DFT results

Crystal & Space group & Case & Method & Remark & Calculated band gap [eV] & observed \\
\hline
cubic PdAuIn₂ & Fm3̄m & at the lattice parameters of PdNiIn₂ & DFT (r2SCAN) & - & 0.00 & - \\
orthorhombic CsGeI₃ & P2₁2₁2₁ & - & hybrid DFT (HSE06) & - & 3.29 & CsGeI3 (R3m): band gap 1.6 eV \\
rhombohedral PtSnSi & R3̄m & - & hybrid DFT (HSE06) & - & 0.00 & - \\
cubic Gd₂Ti₂O₇ & Fd3̄m & - & hybrid DFT (HSE06) & - & 4.42 & band gap 3.5 eV (cubic pyrochlore) \\
cubic Ra₂AgIO₆ & Fm3̄m & - & hybrid DFT (HSE06) & - & 1.82 & - \\
tetragonal SrPbMo₂O₈ & I4̄ & - & TASK & - & 3.73 & - \\
CaAg2GeS4 & I222 & - & v2-sregTM & - & 0.50 & - \\
hexagonal ordered InSe₀.₅S₀.₅ & P6̄m2 & - & GW (G0W0@PBE) & - & 1.21 & - \\
tetragonal Sn₂PbSi & I4̄2d & ε_[110] = +2%, uniaxial & optB88-vdW & - & 0.00 & - \\
tetragonal Rb₂AsOF₅ & I4mm & - & hybrid DFT (HSE06) & - & 5.50 & - \\
Ag3PS4 & Pmn21 & +2.25% shear strain between [001] and [010] & hybrid DFT (HSE06) & - & 2.28 & unstrained Ag3PS4 (Pmn21): optical gap 2.43 eV (at room temperature, by diffuse reflectance) \\
monoclinic AgIrF₅ & C2/c & - & hybrid DFT (HSE06) & - & 2.17 & - \\
rhombohedral VMn₄Co₁₀Ge₅ & R3̄m & - & DFT (r2SCAN) & - & 0.00 & - \\
tetragonal ordered Sr₁.₅Ca₀.₅Mg & P4/mmm & at the lattice parameters of Ba₃CaMg₂ & HISS+SOC & - & 0.00 & - \\
Mg2Cu4Ga3 & Cmce & - & DFT (r2SCAN) & - & 0.00 & - \\
orthorhombic ordered Ba₀.₅Sr₀.₅O₂ & Cmmm & -0.5% (100) biaxial strain & RS-DDH & - & 5.45 & - \\
orthorhombic AgHg₅Cu & Imm2 & at the lattice parameters of AgAu₅Cu & hybrid DFT (HSE06) & - & 0.00 & - \\
spinel ZnGa₂O₄ & - & external pressure of 6 GPa & DFT-PBEsol & - & 2.68 & - \\
scheelite-type NaNdW₂O₈ & I4̄ & - & DD-r2SCANH & 4f levels left out & 6.84 & - \\
1T-PtS₂ & - & - & HSE06+D3(BJ) & - & 0.64 & band gap 0.95 eV \\
hexagonal La₃SbS₆ & P6₃ & start: r²SCAN & GW (G0W0@r2SCAN) & - & 2.91 & - \\
tetragonal SrAlBi₂ & P4/mmm & - & hybrid DFT (HSE06) & - & 0.00 & - \\
tetragonal B₂NP & P4̄m2 & +1.2% (110) biaxial strain & hybrid DFT (HSE06) & - & 2.15 & - \\
orthorhombic AgNCO & Cmcm & - & GW (G0W0@r2SCAN) & - & 3.61 & optical gap 4.0 eV (optical) \\
monoclinic TlAuCl₄ & C2/c & - & hybrid DFT (HSE06) & - & 2.46 & - \\
TaNiPt & C2/m & 2 + 2 superlattice & DFT (r2SCAN) & - & 0.00 & - \\
Mg2FeCo3 & R-3m & - & DFT (r2SCAN) & - & 0.00 & - \\
monoclinic MnTiVO₄ & Cm & -0.8% (010) biaxial strain & DFT-PBEsol & - & 0.00 & - \\
rhombohedral YSc₃O₆ & R3̄ & - & LAK & - & 4.75 & - \\
orthorhombic TlPbI₃ & Cmcm & - & HSE06@PBE & - & 2.73 & band gap 2.3 eV (indirect) \\
tetragonal YNiGe₃ & I4mm & - & DFT (r2SCAN) & - & 0.00 & YNiGe3 (phase not stated): band gap 0 eV (a metal, no gap) \\
monoclinic Cu₂CdSiTe₄ & C2 & - & PBEsol+D3(BJ) & - & 0.41 & - \\